| crystal | space group | case | expt. | theory | result |
|---|---|---|---|---|---|
| Zr5Pb3As | No. 193 | - | - | PBEsol, quasi-harmonic to first order | mean linear thermal expansion from 300 to 1000 K by PBEsol 10.3 10⁻⁶/K; mean linear thermal expansion at 300 K by PBEsol 9.9 10⁻⁶/K; mean Grüneisen parameter at 300 K by PBEsol 1.76; thermal pressure coefficient at 300 K by PBEsol 3.27 MPa/K |
| B1 silver(I) chloride | - | - | electron mass 0.302 m_e | DFT-PBE | electron effective mass 0.27 m_e |
| BaPtH4 | C2/c | - | - | r²SCAN+rVV10 | density 6.72 g/cm³; energy above competing phases -39 meV/atom; cohesive energy 3.60 eV/atom |
| CeScS2 | No. 227 | - | - | DFT-PBE | bulk modulus 87 GPa |
| silicon ditelluride | No. 137 | - | - | r²SCAN+rVV10 | formation energy 0.0 eV/atom |
| CsCuUTe3 | Cmcm | - | - | r²SCAN+rVV10 | calculated least direct gap 0.58 eV |
| δ-AuSn | No. 194 | - | - | PET-MAD-S 1.6 (machine-learned potential) | lowest optical phonon at the zone centre (negative if imaginary) 47.89 cm⁻¹ |
| NaTl2BiF6 | No. 225 | - | - | HSE06, of the electrons alone, at long wavelengths | birefringence 0.000; refractive index 1.650 |
| tin(IV) selenide | No. 137 | temperature: 300, bands: hse06, carriers: electrons, doping: 19 | SnSe2 (phase not stated): band gap 1.0 eV (single crystal, indirect) | derived from HSE06+D3 and from r²SCAN's bands fitted to HSE06's (with spin-orbit coupling) | calculated band gap with spin-orbit coupling 1.04 eV |
| Ba2PBr | No. 166 | - | - | r²SCAN+rVV10 | magnetic moment 0.0 μB/atom |
| KAgC2 | No. 123 | - | - | DFT-r2SCAN | density 2.96 g/cm³; energy above competing phases 345 meV/atom; cohesive energy 4.42 eV/atom |
| TiRuRhIn | No. 166 | - | - | isotropic Eliashberg theory in r²SCAN | superconducting temperature by isotropic Eliashberg theory in r2SCAN 0.0 K |